First-principles data

At the r2SCAN level, orthorhombic CsLiZn2Se3 (space group P2221) shows a net spin moment of 0.00 Bohr magnetons per atom. At the r2SCAN level, tetragonal Pd2AgHg (space group I4/mmm) shows a theoretical density of 12.94 g/cm^3, an E_hull (compound itself excluded from the hull) of -13 meV per atom, a cohesive energy (E_coh) of 3.08 eV per atom and a density of states at the Fermi level of 0.24 per eV per atom. At the PBEsol+DMFT at 600 K with a fixed double counting level, tetragonal Fe3B (space group I-4) (double counting: fixed, kelvin: 600) shows a smaller of the magnetic-ion shares of the valence and conduction band edge states in DMFT, taken as 0 when no gap exists or a wide band sets it of 0.0 %. At the r2SCAN level, Hg2Sb4O5Br4 (space group C2) shows a mean atomic volume of 26.0 Å³/atom. At the rev-vdW-DF2 level, rhombohedral AlBNAs (space group R3m) shows a mean atomic volume of 12.5 Å³/atom. According to r²SCAN+rVV10, LiB5C (space group P212121) has a theoretical density of 1.84 g/cm^3, an E_hull (compound itself excluded from the hull) of 186 meV per atom and a cohesive energy (E_coh) of 5.94 eV per atom. According to PBE+D4, substitutional Al on the Zn site in tetragonal ZnF2 (1 in every 8 substituted) (remark: doubtful: it includes the strain energy of another functional's geometry) has a substitution energy of -2.56 eV. According to PBE, tetragonal LaWC (space group P4/nmm) has a net spin moment of 0.00 Bohr magnetons per atom. According to r²SCAN+rVV10, trigonal ZnSnCl6 (2-1-12) (space group P312) has a surface ionization potential (IP) of 8.25 eV. At the r²SCAN+rVV10 level, Zr3Pd4As4 (space group I-42m) shows a ΔH_f of -0.80 eV per atom. At the HSE06@PBE level, AlGaHfMoO8 (space group Cm) (+2.4% biaxial strain in the (010) plane, other dimensions held) shows a calculated energy band gap of 3.53 eV. At the PBEsol level, wurtzite ZnS (space group P63mc) shows a stiffness matrix element C33 of 150.6 GPa, a stiffness matrix element C44 of 28.33 GPa, a ν_VRH of 0.313, a polycrystalline P-wave velocity of 5.430 km s⁻¹, a polycrystalline shear wave velocity of 2.833 km s⁻¹ and a Debye characteristic temperature from elastic data of 352.6 K. When it is measured, the C33 is 140 GPa (single crystal, ultrasonic), the C44 is 28.6 GPa and the Poisson's ratio is 0.31 (single crystal). When ZnS (phase not stated) is measured, the Debye temperature is 315 K. When ZnS (sphalerite, F-43m) is measured, the transverse speed of sound is 2.56 km/s (mean value for mineral). When ZnS (β, F-43m) is measured, the longitudinal speed of sound is 5.51 km/s. According to PBE+D3(BJ), a sheet of CuSnO2 (space group P4mm) (1 layer) has a cleavage energy E_cl of 0.35 J m-2. At the SCAN level, cubic Al3InN4 (space group P-43m) shows a calculated maximum gap around the Fermi energy of 2.983 eV and a calculated energy separation between the highest filled and lowest empty states of 2.983 eV. According to PBE+D3, MgHgS2 (space group P-4m2) (+2% biaxial strain in the (001) plane, other dimensions held) has a calculated energy band gap of 1.25 eV. According to PBE, NaCl-type LiH (under 20 GPa) has a mean atomic volume of 5.9 Å³/atom. In experiments on LiH (Fm-3m) at ambient pressure, the volume is 8.16 Å³/atom (diffraction).